Calculations on tetragonal Mg2Pt5Cu [I4/mmm, #139] with r2SCAN yield a nearest neighbours (Mg–Pt) of 2.74 Å, a nearest neighbours (Pt–Cu) of 2.74 Å and a nearest neighbours (Pt–Pt) of 2.74 Å.

Calculations on monoclinic Zn2CoTeO6 [C2/c, #15] with r²SCAN+U yield a rms displacement along one axis at 298 K (Zn) of 0.080 Å, a rms displacement along one axis at 298 K (Co) of 0.077 Å, a rms displacement along one axis at 298 K (Te) of 0.059 Å and a rms displacement along one axis at 298 K (O) of 0.081 Å.

Calculations on orthorhombic WMo3S2Te6 [Imm2, #44] (+0.5% equibiaxial strain in (010)) with r²SCAN+rVV10 yield a lattice constant a of 3.461 Å, a lattice constant b of 28.20 Å, a lattice constant c of 5.970 Å, a density of 7.418 g/cm³, a mean distance to the nearest neighbour of 2.622 Å and a shortest distance from Mo to its first shell of neighbours of 2.434 Å.

Calculations on Ca2NiTeO6 [P21/c] with r²SCAN+U yield a rms displacement at 298 K (Te, a) of 0.054 Å, a rms displacement at 298 K (Te, b) of 0.053 Å, a rms displacement at 298 K (Te, c) of 0.054 Å, a rms displacement at 298 K (O, a) of 0.080 Å, a rms displacement at 298 K (O, b) of 0.081 Å and a rms displacement at 298 K (O, c) of 0.081 Å.

Calculations on hexagonal ZnWN2 [P63/mmc, #194] with r²SCAN+SOC (remark: The undoped crystal's own electrons and holes change the coefficient by 10 μV/K or more up to 10¹⁸ per cm³ at 600 K and up to 10¹⁹ at 900 K, and the second set's often at heavier doping and lower temperature too. Those values, of which some even have their sign reversed, hang on the gap, and on giving electrons and holes the same relaxation time. r2SCAN usually makes a gap too narrow. HSE06 gives these bands a gap of 0.95 eV) yield a undoped Seebeck coefficient (300 K) of -201 μV/K, a undoped Seebeck coefficient (600 K) of -140 μV/K and a undoped Seebeck coefficient (900 K) of -112 μV/K.

With r²SCAN+U, we obtain for triclinic Ba16BeV7F48 [P-1, #2] a bulk modulus of 40 GPa.

With r2SCAN, we obtain for orthorhombic HfTi2N2 [Immm, #71] (remark: metallic, and in good metals electrons carry most of the heat) an electronic thermal conductivity by Wiedemann Franz at 300 K of 33 W/(m K), a bulk over shear modulus of 1.50, a longitudinal sound speed of 7.02 km/s, a transverse sound speed of 4.16 km/s, a mean sound speed of 4.61 km/s, a Debye temperature of 595 K and a minimum lattice thermal conductivity of 1.6 W/(m K).

Calculations on a N_O center in rhombohedral LaOF with r²SCAN with HSE06 band edges yield an emission width at 300 K (electron capture at charge 0) of 0.62 eV.

With r2SCAN, we obtain for La2AgAu4Zn3 [P-4m2] an interband ε2 (0.5 eV) of 101, an interband ε2 (0.75 eV) of 63, an interband ε2 (1 eV) of 40, an interband ε2 (1.25 eV) of 25, an interband ε2 (1.5 eV) of 16 and an interband ε2 (2 eV) of 11.

Calculations on a V_O center in monoclinic RbGaCr2O8 [C2/m, #12] (Wyckoff position 8j (0.02, 0.25, 0.33)) with r²SCAN with HSE06 band edges (remark: further charges may be stable) yield a zero phonon line (electron capture at charge +2) of 1.91 eV and an emission peak if radiative (electron capture at charge +2) of 1.28 eV.

With r2SCAN, we obtain for hexagonal CrAs [P63/mmc, #194] a resistivity times mean free path along worst axis of 39.2 ×10⁻¹⁶ Ω m².

With r²SCAN+rVV10, we obtain for amorphous Si0.65Na0.22Ba0.13O1.54 (remark: a learned potential made the glass) a harmonic heat capacity (100 K) of 0.276 J/(g K), a harmonic heat capacity (150 K) of 0.398 J/(g K), a harmonic heat capacity (200 K) of 0.493 J/(g K), a harmonic heat capacity (250 K) of 0.571 J/(g K), a harmonic heat capacity (300 K) of 0.634 J/(g K) and a harmonic heat capacity (400 K) of 0.728 J/(g K).

Calculations on tetragonal RhCu2In [I-4m2, #119] with HSE06 yield a calculated band gap of 0.00 eV.

Calculations on a Ti_La center in hexagonal La2O3 with r²SCAN with HSE06 band edges yield a transition level above valence band (+1/0) of 4.24 eV, a transition level below conduction band (+1/0) of 1.05 eV, a transition level above valence band (0/-1) of 4.58 eV, a transition level below conduction band (0/-1) of 0.71 eV, a transition level above valence band (-1/-2) of 4.81 eV and a transition level below conduction band (-1/-2) of 0.48 eV.

With r²SCAN+rVV10, we obtain for triclinic C10H8CuN2O6V2 [P-1, #2] an elastic constant (C11) of 65.2 GPa, an elastic constant (C12) of 16.9 GPa, an elastic constant (C13) of 23.0 GPa, an elastic constant (C22) of 39.0 GPa, an elastic constant (C23) of 17.2 GPa and an elastic constant (C33) of 40.6 GPa.

Calculations on δ-CsPbI3 [Pnma, #62] with rev-vdW-DF2 yield a volume of 44.6 Å³/atom. In the lab, it shows a volume of 47.46 Å³/atom (295 K, diffraction).

With SevenNet-l3i5+D3(BJ) (machine-learned potential), we obtain for a neutral Ta vacancy in La2TaN3O [Immm] (35-atom cell, from the pure elements) a defect formation energy of 10.52 eV.

With r²SCAN+U, we obtain for La2CoO5 [P1] a bulk modulus of 92 GPa.

Calculations on orthorhombic Hf2Ni3As3 [Pnma, #62] with r2SCAN yield an electrons per atom (filled shells, As 4p) of 3.8 and a band centre from the Fermi level (filled shells, As 4p) of -4.85 eV.

With r²SCAN with HSE06 band edges, we obtain for Mn on Ti's site in Tm2Ti2O7 [Fd-3m] (remark: further charges may be stable) a unpaired electrons (charge +3) of 0.00, a unpaired electrons (charge 0) of 3, a unpaired electrons (charge -1) of 4 and a unpaired electrons (charge -2) of 5.

Calculations on cubic Cs6VCl8 [Fm-3m, #225] with r²SCAN+U+rVV10 yield an effective density of valence states at 300 K of 1.5e+21 per cm³, a distance to the next valence band of its spin of 0.00 eV and a distance to the valence top of the other spin of 2.32 eV.

Calculations on Hf3NiCu2Zn3 [P-62m] with r2SCAN yield an electrons per atom (filled shells, Zn 3d) of 9.9 and a band centre from the Fermi level (filled shells, Zn 3d) of -7.20 eV.

Calculations on alpha-CF4 [C2/c] with r2SCAN (remark: doubtful: it includes the strain energy of another functional's geometry) yield an energy of formation of -2.01 eV/atom.

Calculations on monoclinic SbBiTeSe2 [Cm, #8] with r²SCAN+D3(BJ) yield a lowest optical phonon at the zone centre (negative if imaginary) of 35.23 cm⁻¹.